First-principles data

NiNb3F18 (No. 2) by HSE06 -> calculated band-gap energy 3.30 eV
foordite (SnNb2O6) by PBE0 -> calculated band-gap energy 3.20 eV; vs measured: band gap 2.3 eV
BiSbOS2 (No. 129) by HSE06 -> calculated band-gap energy 0.48 eV
CuMg2Nb2O8 (No. 15) by HSE06 -> calculated band-gap energy 3.34 eV
RaAm(CO3)2F (No. 166) by r2SCAN -> calculated band-gap energy 0.57 eV
La2Au4Zn2AlGa (No. 21), +1.8% shear strain between [100] and [010] by HSE06 -> calculated band-gap energy 0.00 eV
C15H14N2O2 (No. 2) by HSE06 -> calculated band-gap energy 4.43 eV
MgPb2SnTeS3 (No. 6) by HSE06 -> calculated band-gap energy 0.70 eV
cubic SrCl2 by HSE06+D3 -> calculated band-gap energy 6.75 eV; vs measured: band gap 7.5 eV
In5BAs2Sb4 (P3m1) by LDA -> calculated band-gap energy 0.00 eV
La2Bi2In2O (No. 139) by HISS -> calculated band-gap energy 0.00 eV
LiHfON (No. 123) by HSE06 -> calculated band-gap energy 0.75 eV
Sc4SbTe4 (No. 12) by HISS -> calculated band-gap energy 0.00 eV
SrMgCl4 (No. 88) by HSE06 -> calculated band-gap energy 6.71 eV
WMoSTe3 (Pm) by DSH -> calculated band-gap energy 1.20 eV
In2Se (No. 194), (0001) face, 22.5 Å film by HSE06 -> calculated band-gap energy 0.00 eV